First-principles data

Bi4O7 [P-1] | HSE06 hybrid DFT | volume: 16 Å³ per atom [experimental value: volume = 15.47 Å³/atom (diffraction)]
HfLa2CaO6 [P-6m2] | mBEEF | onset of strong absorption (10 per μm): 4.881 eV | reflectance at 589 nm: 11.81 % | refractive index at 589 nm: 2.047 | extinction coefficient at 589 nm: 0.010 | refractive index at 193 nm: 2.596 | extinction coefficient at 193 nm: 1.066
In4PtPdSr2 [Amm2] | r2SCAN meta-GGA | field gradient Vzz (Pd): 6.60 ×10²¹ V/m² | quadrupole coupling size (Pd): 105 MHz | highest NQR line (Pd): 31.5 MHz
ScNbIr2Sb2 [Pmn21] | r2SCAN meta-GGA | field gradient Vzz (Sc): 1.05 ×10²¹ V/m² | field gradient's asymmetry (Sc): 0.20 | quadrupole coupling size (Sc): 5.58 MHz | highest NQR line (Sc): 1.19 MHz | field gradient Vzz (Nb): 1.08 ×10²¹ V/m² | field gradient's asymmetry (Nb): 0.76
TiInNiSe3 [P21/m] | r2SCAN meta-GGA | band centre from the Fermi level (filled shells, Ti 3d): -2.51 eV | electrons per atom (filled shells, Se 4p): 4.6 | band centre from the Fermi level (filled shells, Se 4p): -3.57 eV
MgKBO3 [P213] | r2SCAN meta-GGA | shear modulus: 26.0 GPa | Young's modulus: 68.6 GPa | Poisson ratio: 0.32 | density: 2.57 g/cm³ | hydrostatic bulk modulus: 62.1 GPa | universal anisotropy index: 0.08 [experimental value: density = 2.543 g/cm³ (powder, X-ray density, X-ray diffraction)]
TiCeRbS4 [P21/m] | r2SCAN+rVV10 | net magnetic moment: 0.1 μB per atom
PaKCsCl6 [P-31c] | r2SCAN+rVV10 | distance to the next valence band of its spin: 0.00 eV | distance to the valence top of the other spin: 3.00 eV
Zn3HgS4 [P3m1], +2% biaxial strain in the (0001) plane | DFT (PBEsol) (remark: doubtful) | static dielectric constant: 12
Al3Ga4PAs6 [R3m], +3% uniaxial strain along [0001] | HSE06 hybrid DFT | mean transverse strain: -0.511 %
BaSr3Zn8 [P3m1] | r2SCAN meta-GGA | unscreened plasma energy of free electrons: 3.59 eV | least unscreened plasma energy over polarisations: 3.08 eV | lowest plasmon: 10.59 eV | plasmonic quality −ε1/ε2 at 633 nm: 0.20 | sunlight absorbed by an opaque piece: 35 % | daylight through a 10 nm film: 24 %
(112)-oriented holmium nickel borocarbide surface [I4/mmm], B-terminated, with HoNi2C beneath | r2SCAN meta-GGA | surface energy: 1.7 J/m²